CuGa$_{2}$ in which Ag and Al respectively replace 2 of 7 Cu and 7 of 14 Ga atoms by r2SCAN (remark: it fails the test of stability) => relative volume change upon formation from the pure elements -0.506 %, formation enthalpy ΔH$_{f}$ -0.0554 eV/atom, energy above the convex hull of competing phases 0.062 eV/atom
monoclinic Pd$_{3}$Ca$_{2}$Sr$_{2}$ [C2/m, no. 12] by r2SCAN => convex hull distance ΔE$_{hull}$ 64 meV per atom, E$_{coh}$ 3.41 eV/atom, DOS at E$_{F}$ 0.38 per eV per atom, unenhanced Sommerfeld coefficient γ 6.30 mJ/(mol K²), theoretical density 5.05 g/cm3
orthorhombic NiHoC$_{2}$ [Amm2, no. 38] by r2SCAN => convex hull distance ΔE$_{hull}$ 0.0 meV per atom, DOS at E$_{F}$ 0.25 per eV per atom, unenhanced Sommerfeld coefficient γ 2.40 mJ/(mol K²), theoretical density 8.67 g/cm3
tetragonal Cu$_{6}$Ca$_{2}$Sb$_{5}$ [I4/mmm, no. 139] by r2SCAN => convex hull distance ΔE$_{hull}$ 105 meV per atom, E$_{coh}$ 3.36 eV/atom, DOS at E$_{F}$ 0.21 per eV per atom, unenhanced Sommerfeld coefficient γ 6.5 mJ/(mol K²), theoretical density 6.51 g/cm3, E$_{form}$ (SOC) -0.259 eV/atom
monoclinic TiNiLa$_{2}$O$_{6}$ [P2$_{1}$/c, no. 14] by r2SCAN+U, quasi-harmonic to first order, at constant pressure, with the electrons' part, if any => heat capacity at constant pressure at 300 K (r2SCAN+U) 204 J/(mol K)
trigonal InNbHfC [P$\bar{3}$m1, no. 164] by r2SCAN+DMFT at 600 K with a fixed double counting => magnetic-ion share of the DMFT DOS at the gap edge where that share is smaller (0 if gapless or if a wide band sets the gap) 0.00 %, electronic heat capacity coefficient by DMFT 2.496 mJ/(mol K²)
trigonal Al$_{2}$CaSi$_{2}$ [P$\bar{3}$m1, no. 164] by r2SCAN => V(300 K) 21.33 Å3/atom, density at 300 K 2.34 g/cm3, static bulk modulus 66 GPa, volumetric elastic modulus at 0 K 64 GPa, volumetric elastic modulus at 300 K 63 GPa, isobaric heat capacity at 300 K 111.5 J/(mol K) [lab value: volume = 21.11 Å³/atom (diffraction)]
Y4Co3Ga16 [P4/mmm] by r2SCAN => convex hull distance ΔE$_{hull}$ 0.0 meV per atom, E$_{coh}$ 3.82 eV/atom, DOS at E$_{F}$ 0.16 per eV per atom, unenhanced Sommerfeld coefficient γ 9.0 mJ/(mol K²), theoretical density 6.95 g/cm3
amorphous Ga$_{8}$S$_{30}$Se$_{62}$ by r2SCAN+rVV10 (remark: a learned potential made the glass) => vibrational entropy (300 K) 4.81 k_B per atom, E$_{ZPE}$ 30.4 meV per atom
cubic Pt$_{2}$Ho$_{2}$O$_{7}$ [Fd$\bar{3}$m, no. 227], element: Ho by r2SCAN, harmonic => high-to-low edge ratio of the lowest-lying vibrational band gap at the r2SCAN level (1 if no gap opens) 1.03, E$_{ZPE}$ (r2SCAN) 69.5 meV per atom, r2SCAN vibrational entropy at 298 K 209 J/(mol K), mean vibration frequency of holmium atoms with the r²SCAN meta-GGA 134 1/cm, holmium mean force constant ⟨F⟩ calculated with r2SCAN 214 N/m, single-axis r.m.s. atomic displacement √⟨u²⟩ of Ho at T = 0 K (r2SCAN meta-GGA) 0.0301 Å
hexagonal RuRhTa [P6$_{3}$/mmc, no. 194] by PBEsol+DMFT => Sommerfeld constant 3.732 mJ/(mol K²)
wolframite-type magnesium wolframate (MgWO4) by PET-OMAD-S (machine-learned potential) => wavenumber of the lowest-lying optical phonon at the Brillouin zone centre (negative if imaginary) 96.95 1/cm, average linear CTE at 300 K 7.314 ppm/°C, Gruneisen gamma at 300 K 1.108, constant-pressure heat capacity (Cp) at 300 K 110.28 J/(mol K), entropy at 298.15 K 103.68 J/(mol K) [lab value: linear thermal expansion coefficient = 8.26 10⁻⁶/K (along b, 303 to 873 K, high-temperature powder XRD), heat capacity = 26.14 cal/(mol K) (298 K), standard entropy = 101.2 J/(mol K) (monoclinic, 298 K)]